First-principles data

r2SCAN+rVV10 gives Hg4TeS3 (space group Pmn2_1) (remark: without LO-TO splitting) a top optical phonon of 274 cm-1. PBEsol predicts that Ta2WGeSi5 (space group C2) (remark: without LO-TO splitting) has a top optical phonon of 414 cm-1. r2SCAN+rVV10 predicts that BaPdTe (space group P63/mmc) (remark: without LO-TO splitting) has a top optical phonon of 143 cm-1. In experiments on Ba2CaWO6 (I4/m), the highest zone-centre phonon is 834 cm⁻¹ (powder, Raman). r2SCAN predicts that Ba2CaWO6 (space group C2/m) (remark: without LO-TO splitting) has a top optical phonon of 830 cm-1. PBEsol predicts that K2ZnSnBi2 (space group P3m1) (remark: without LO-TO splitting) has a top optical phonon of 176 cm-1. r2SCAN+rVV10 predicts that BaBi2O4 (space group C2/m) (remark: without LO-TO splitting) has a top optical phonon of 662 cm-1. PBEsol predicts that Sc4AsSe4 (space group C2/m) (remark: without LO-TO splitting) has a top optical phonon of 271 cm-1. HSE06 predicts that Cs4BaSr3Bi4 (space group I-42m) ((001) plane strained biaxially by +0.8%) (remark: without LO-TO splitting) has a top optical phonon of 131 cm-1. PET-OMat-S (machine-learned potential) predicts that Pt7Zn (space group Fm-3m) (remark: without LO-TO splitting) has a top optical phonon of 195 cm-1. EAM (force field) gives Ti5Pd2 (space group I4/mmm) (remark: doubtful: it relaxed to a cell whose proportions differ from the given one's by over 8%; without LO-TO splitting) a top optical phonon of 266 cm-1. HSE06 gives RbRhTe2 (space group R-3m) (cell parameters taken from KRhTe2) (remark: without LO-TO splitting) a top optical phonon of 213 cm-1. PET-OMat-S (machine-learned potential) predicts that W3Cr2 (space group P4/mmm) (remark: without LO-TO splitting) has a top optical phonon of 317 cm-1. GFN1-xTB (tight binding) gives Ga4PAs2Sb (space group I-4) (uniaxially strained by -3% along [110]) (remark: without LO-TO splitting) a top optical phonon of 306 cm-1. PBEsol gives Pb4SSe2Te (space group P4mm) (remark: without LO-TO splitting) a top optical phonon of 190 cm-1. r2SCAN predicts that NaScAs2O7 (space group C2) (remark: without LO-TO splitting) has a top optical phonon of 918 cm-1. r2SCAN predicts that MgSnCl6 (space group R-3) (remark: without LO-TO splitting) has a top optical phonon of 312 cm-1. r2SCAN gives Ag2ScInO4 (space group P-3m1) (remark: without LO-TO splitting) a top optical phonon of 663 cm-1. r2SCAN+U gives BiNi2BP2O10 (space group P21/m) (remark: without LO-TO splitting) a top optical phonon of 1176 cm-1. PBEsol predicts that Ti2Se (space group P63/mmc) (remark: without LO-TO splitting) has a top optical phonon of 330 cm-1. PET-OMat-S (machine-learned potential) gives Fe2Ni4SeS3 (space group Cm) (remark: without LO-TO splitting) a top optical phonon of 461 cm-1. Measurements on unstrained Cu2O (Pn-3m) find a highest zone-centre phonon of 79 meV (Γ4- (Γ15-) mode). PBEsol gives cuprite (Cu2O) (uniaxially strained by +0.75% along [111]) (remark: without LO-TO splitting) a top optical phonon of 654 cm-1. r2SCAN gives Ga3AlAsP3 (space group Pmm2) (remark: without LO-TO splitting) a top optical phonon of 426 cm-1. PET-OMat-S (machine-learned potential) predicts that Ba2PCl (space group R-3m) (remark: without LO-TO splitting) has a top optical phonon of 218 cm-1. r2SCAN gives ε-Fe3N (remark: doubtful; without LO-TO splitting) a top optical phonon of 568 cm-1. r2SCAN gives Cd4OF6 (space group P42/nmc) (remark: without LO-TO splitting) a top optical phonon of 490 cm-1. Stillinger-Weber (force field) predicts that Zn5HgS2Te4 (space group P3m1) (remark: without LO-TO splitting) has a top optical phonon of 449 cm-1. PBEsol predicts that BaCdPt (space group P4/nmm) (remark: without LO-TO splitting) has a top optical phonon of 131 cm-1. PET-MAD-S 1.6 (machine-learned potential) predicts that NbInF3 (space group Pm-3m) (remark: without LO-TO splitting) has a top optical phonon of 414 cm-1. r2SCAN+D3(BJ) predicts that HfPt2S6 (space group R-3) (remark: without LO-TO splitting) has a top optical phonon of 344 cm-1. PBEsol predicts that Cr2Co (space group I4/mmm) (remark: without LO-TO splitting) has a top optical phonon of 348 cm-1. r2SCAN gives Ca4P2IBr (space group P2/m) (remark: without LO-TO splitting) a top optical phonon of 295 cm-1. rigid-ion Morse (force field) gives CaZn4O5 (space group C2/m) (remark: without LO-TO splitting) a top optical phonon of 686 cm-1.